Simulation summary

Formula; Space group; System; Method; Result; measured
InAlSb2; P3m1, No. 156; -; PBEsol; "lowest optical phonon frequency at Γ (imaginary shown as negative) 36.81 cm⁻¹; mean coefficient of linear thermal expansion at T = 300 K 3.931 ppm/K; basal-plane linear expansion coefficient α⊥ at 300 K 3.567 ppm/K; linear thermal expansion coefficient parallel to the c axis at 300 K 4.659 ppm/K; heat-capacity-weighted average of the mode Grüneisen parameters at 300 K 0.458; constant-pressure heat capacity (Cp) at 300 K 94.32 J/(mol K)"; -
RhNi; P4/mmm, No. 123; -; PBEsol; "lowest optical phonon frequency at Γ (imaginary shown as negative) 211.4 cm⁻¹; mean coefficient of linear thermal expansion at T = 300 K 9.219 ppm/K; basal-plane linear expansion coefficient α⊥ at 300 K 8.977 ppm/K; linear thermal expansion coefficient parallel to the c axis at 300 K 9.702 ppm/K; heat-capacity-weighted average of the mode Grüneisen parameters at 300 K 2.151; constant-pressure heat capacity (Cp) at 300 K 49.60 J/(mol K)"; -
loellingite FeAs2; -; under 2 GPa; PET-OMAD-S (machine-learned potential); "lowest optical phonon frequency at Γ (imaginary shown as negative) 119.4 cm⁻¹; mean coefficient of linear thermal expansion at T = 300 K 7.550 ppm/K; heat-capacity-weighted average of the mode Grüneisen parameters at 300 K 1.330; constant-pressure heat capacity (Cp) at 300 K 68.37 J/(mol K); standard entropy at 298.15 K 79.08 J/(mol K)"; "FeAs2 (Pnnm) at ambient pressure: standard entropy 80.1 J/(mol K) (298.15 K, evaluated compilation); FeAs2 (löllingite, Pnnm) at ambient pressure: heat capacity 74.4 J/(mol K) (natural mineral)"
marcasite FeS2; Pnnm, No. 58; -; r2SCAN; "lowest optical phonon frequency at Γ (imaginary shown as negative) 211.7 cm⁻¹; mean coefficient of linear thermal expansion at T = 300 K 7.813 ppm/K; heat-capacity-weighted average of the mode Grüneisen parameters at 300 K 1.464; constant-pressure heat capacity (Cp) at 300 K 61.47 J/(mol K); standard entropy at 298.15 K 51.69 J/(mol K)"; "heat capacity 62 J/(mol K) (marcasite), standard entropy 53.86 J/(mol K) (marcasite, 298 K); FeS2 (Pa-3): linear thermal expansion coefficient 12.5 10⁻⁶/K (powder, 298 to 773 K, neutron diffraction), Grüneisen parameter 1.47 (298 K, from measured expansion, compressibility, heat capacity)"
AlB3As4; R3m, No. 160; -; PBEsol; "lowest optical phonon frequency at Γ (imaginary shown as negative) 66.75 cm⁻¹; mean coefficient of linear thermal expansion at T = 300 K 1.507 ppm/K; heat-capacity-weighted average of the mode Grüneisen parameters at 300 K 0.241; constant-pressure heat capacity (Cp) at 300 K 151.68 J/(mol K); standard entropy at 298.15 K 168.72 J/(mol K)"; -
α-quartz SiO2; -; under 3 GPa; PET-OMAD-S (machine-learned potential); "lowest optical phonon frequency at Γ (imaginary shown as negative) 134.6 cm⁻¹; mean coefficient of linear thermal expansion at T = 300 K 9.623 ppm/K; basal-plane linear expansion coefficient α⊥ at 300 K 11.75 ppm/K; linear thermal expansion coefficient parallel to the c axis at 300 K 5.375 ppm/K; heat-capacity-weighted average of the mode Grüneisen parameters at 300 K 0.644; constant-pressure heat capacity (Cp) at 300 K 45.18 J/(mol K)"; "SiO2 (alpha-quartz, P3121) at ambient pressure: Grüneisen parameter 0.703 (298 K); SiO2 (quartz, P3121) at ambient pressure: linear thermal expansion coefficient 13.2 10⁻⁶/K (293 to 573 K, mean linear), linear thermal expansion coefficient 13.37 10⁻⁶/K (in the basal plane, 273 to 353 K), linear thermal expansion coefficient 7.97 10⁻⁶/K (along c, 273 to 353 K), heat capacity 44.4 J/(mol K) (300 K, constant stress)"
TiAl3; Pmmm, No. 47; -; r2SCAN; "lowest optical phonon frequency at Γ (imaginary shown as negative) 98.29 cm⁻¹; mean coefficient of linear thermal expansion at T = 300 K 11.24 ppm/K; heat-capacity-weighted average of the mode Grüneisen parameters at 300 K 1.547; constant-pressure heat capacity (Cp) at 300 K 91.44 J/(mol K); standard entropy at 298.15 K 95.68 J/(mol K)"; "TiAl3 (I4/mmm): linear thermal expansion coefficient 14 10⁻⁶/K; TiAl3 (γ, I4/mmm): standard entropy 94.6 J/(mol K) (298 K); TiAl3 (I4/mmm): heat capacity 98.38 J/(mol K) (298 K)"
Al2BiSbO8; Cmmm, No. 65; -; r2SCAN; "lowest optical phonon frequency at Γ (imaginary shown as negative) 105.9 cm⁻¹; mean coefficient of linear thermal expansion at T = 300 K 4.476 ppm/K; heat-capacity-weighted average of the mode Grüneisen parameters at 300 K 1.034; constant-pressure heat capacity (Cp) at 300 K 211.4 J/(mol K); standard entropy at 298.15 K 176.6 J/(mol K)"; -
RhBiS; P213, No. 198; -; r2SCAN; "lowest optical phonon frequency at Γ (imaginary shown as negative) 81.97 cm⁻¹; mean coefficient of linear thermal expansion at T = 300 K 8.384 ppm/K; heat-capacity-weighted average of the mode Grüneisen parameters at 300 K 1.541; constant-pressure heat capacity (Cp) at 300 K 70.14 J/(mol K); standard entropy at 298.15 K 94.23 J/(mol K)"; -
GaAlB2N4; Pm, No. 6; -; PBEsol; "lowest optical phonon frequency at Γ (imaginary shown as negative) 200.7 cm⁻¹; direction-averaged optical dielectric constant 5.143; mean coefficient of linear thermal expansion at T = 300 K 3.483 ppm/K; heat-capacity-weighted average of the mode Grüneisen parameters at 300 K 1.025; constant-pressure heat capacity (Cp) at 300 K 106.64 J/(mol K); standard entropy at 298.15 K 68.408 J/(mol K)"; -
CdSb2; I4122; -; r2SCAN; "lowest optical phonon frequency at Γ (imaginary shown as negative) 37.59 cm⁻¹; mean coefficient of linear thermal expansion at T = 300 K 9.003 ppm/K; heat-capacity-weighted average of the mode Grüneisen parameters at 300 K 0.719; constant-pressure heat capacity (Cp) at 300 K 73.50 J/(mol K); standard entropy at 298.15 K 140.43 J/(mol K)"; -
SrAl2S4; I422; -; r2SCAN; "lowest optical phonon frequency at Γ (imaginary shown as negative) 63.02 cm⁻¹; mean coefficient of linear thermal expansion at T = 300 K 14.09 ppm/K; basal-plane linear expansion coefficient α⊥ at 300 K 18.22 ppm/K; linear thermal expansion coefficient parallel to the c axis at 300 K 5.822 ppm/K; heat-capacity-weighted average of the mode Grüneisen parameters at 300 K 1.067; constant-pressure heat capacity (Cp) at 300 K 152.81 J/(mol K)"; -